Calculated properties

Calculations on zinc germanium dinitride (space group No. 166) (-3.6% biaxial strain parallel to (0001)) with PBE0@PBE yield a computed direct band gap of 3.289 eV. Experimentally, unstrained ZnGeN2 (beta-NaFeO2-type orthorhombic, Pna21) has a band gap of 3.4 eV (powder, UV-vis diffuse reflectance).
With r2SCAN+rVV10, we obtain for tetraboron carbide (space group No. 166) a computed energy gap of 0.00 eV. When B4C (icosahedral, R-3m) is measured, the band gap is 2.0 eV.
With optB88-vdW, we obtain for ordered K$_{0.25}$Li$_{0.75}$F (space group No. 221) an average volume per atom of 12.5 A^3/atom.
Calculations on ordered PBr$_{0.5}$Cl$_{3.5}$ (space group No. 4) with r2SCAN+D4 yield a signed distance to the hull of all other phases (positive above) of 48 meV atom⁻¹.